crystal, symmetry, case, expt., method, remark, result
CdZn4S5, #156, -, -, r2SCAN, -, ordinary refractive index 2.315; refractive index for polarisation parallel to the c-axis 2.359
In(IO3)2(OH)·H2O, #2, -, -, r2SCAN+rVV10, -, stiffness coefficient c24 -9.6 GPa; stiffness coefficient c25 0.1 GPa; stiffness coefficient c26 18.9 GPa; stiffness coefficient c34 -9.5 GPa; stiffness coefficient c35 3.8 GPa; stiffness coefficient c36 4.6 GPa
Mn3Cr2O8, #12, -, -, r2SCAN+U, -, VB1–VB2 splitting in the spin channel of the VBM 0.06 eV
BaBO3, P1, -, -, mBEEF, -, electron effective mass m* 1.07 m0
Zr2SbP, P63/mmc, -, -, r2SCAN, -, ΔHf -1.29 eV per atom
murchisite (Cr5S6), #163, "single Cr ↔ S site swap, charge: 0", -, r2SCAN, "ends as another defect, in which an exchanged atom lies far from the site that it was given", site-exchange energy for two neighboring atoms 5.50 eV
MgO, Fm-3m, C on O's site, -, r2SCAN with HSE06 band edges, -, number of unpaired electrons in the +4 charge state 0.00; number of unpaired electrons in the +2 charge state 0.00; number of unpaired electrons in the 0 charge state 2; number of unpaired electrons in the -1 charge state 1; number of unpaired electrons in the -2 charge state 0.00
LiCa2SbO, #123, -, -, r2SCAN, -, hole effective mass mh* harmonically averaged over directions 0.147 m0
Hf2Mn3Ga, #194, -, -, r2SCAN, -, largest local spin moment inside an integration sphere 3.31 μ_B; relative energy of the lowest-lying non-altermagnetic spin structure (lowest altermagnet taken as zero) -98 meV per magnetic atom
ZrSnGe2O7, #5, -, -, r2SCAN, -, Vzz at the Zr nucleus -8.30 ×10²¹ V/m²; asymmetry parameter of the electric field gradient at Zr 0.10; abs(CQ) for Zr 35.3 MHz; highest ν_NQR(Zr) 10.6 MHz; Vzz at the Sn nucleus 15.6 ×10²¹ V/m²; asymmetry parameter of the electric field gradient at Sn 0.72
NiRh3Al8, #221, -, -, r2SCAN, -, softest optical mode frequency at q = 0 (negative if unstable) 127.3 cm-1
Rb2PaU2Se6, C2/m, -, -, r2SCAN+rVV10, -, ΔHf -1.62 eV per atom
RbFe2P2, #139, -, -, r2SCAN, -, crystal density 4.15 g/cm³; energy relative to competing phases -62 meV per atom; cohesive energy per atom 3.87 eV per atom
lithium vanadium pyrophosphate, #4, -, -, r2SCAN+U, -, shear modulus 49.0 GPa; Young's modulus 119 GPa; Poisson's ratio ν 0.21; crystal density 2.96 g/cm³; B 62.5 GPa; universal elastic anisotropy index 0.90
HfZrSi2, Pmn21, -, -, r2SCAN, -, electronic density of states at the Fermi level N(EF) 0.21 per eV per atom
Li2MgPt2O6, C2/m, -, -, r2SCAN, -, hole effective mass mh* at 11° from [100] 1.2 m0; hole effective mass along b 2.2 m0; mh at 11° to the (001) plane normal 6.5 m0
NaSrRhF6, #149, (0001)-plane biaxial strain: +1.6%, -, HSE06, -, calculated minimum direct energy gap 4.663 eV; strain energy per atom 1.384 meV per atom; ⟨σ∥⟩ (tension positive) 1.076 GPa
Mg2Ir3Zn6, #12, -, -, HSE06, -, N(E) within ~0.4 eV of EF 0.307 states/eV per atom
Gd2O3, Ia-3, -, -, "an estimate of Ce³⁺'s light (r2SCAN+U ΔSCF and a learned potential's force constants, scaled to measurement)", -, "estimated Eem (Ce³⁺, 5d→4f) 1.89 eV"
Dy4B6O15, #15, -, -, r2SCAN, 4f levels left out, E_above_hull 30 meV per atom; crystal density 6.69 g/cm³
monoammine yttrium borohydride, #36, positive charge carriers (holes), -, HSE06+SOC, -, maximum PF/τ at 300 K 12 ×10¹⁰ W/(m K² s); maximum PF/τ at 900 K 29 ×10¹⁰ W/(m K² s)
Pd14AuTe, #38, -, -, r2SCAN, -, volume 15.5 Å3/atom
Pd3Se4, #227, (311) face, -, r2SCAN, -, surface energy 0.63 J/m2
VIr3Ga2, P4/mmm, -, -, r2SCAN, -, volume 13.8 Å3/atom
L12 YTl3, -, -, a = 4.68 Å (diffraction), PBEsol, -, crystal density 11.40 g/cm³; mean nearest-neighbor separation 3.306 angstrom; unit cell dimension a 4.676 angstrom; mean distance between the yttrium site and the 12 closest atoms 3.306 angstrom
C5H9N2O8Y, #20, -, -, HSE06, -, calculated direct band gap 6.44 eV; calculated energy gap including spin-orbit interaction 6.37 eV
vertical MoTe2/HfSeS heterostructure of monolayers, -, -, -, HSE06 with r2SCAN's spin-orbit shift, -, calculated energy gap of HfSeS 1.41 eV; calculated energy gap of MoTe2 1.37 eV
C30H26CuN4O4, P-1, -, -, HSE06, -, calculated E_gap 3.75 eV
CuPt-ordered GaAlAs2, -, "Al_Ga defect, growth conditions giving the lowest defect formation energy", -, r2SCAN with HSE06 band edges, -, E_form (EF at midgap) 0.02 eV
Zn2Ge2Bi3As, #5, -, -, PET-OMAD-S (machine-learned potential), -, bulk modulus K 46 GPa
RuNb3(PO4)6, #146, -, -, r2SCAN, -, calculated direct band gap 0.74 eV
MnRuIrAl, #216, -, -, r2SCAN, -, largest local spin moment inside an integration sphere 3.43 μ_B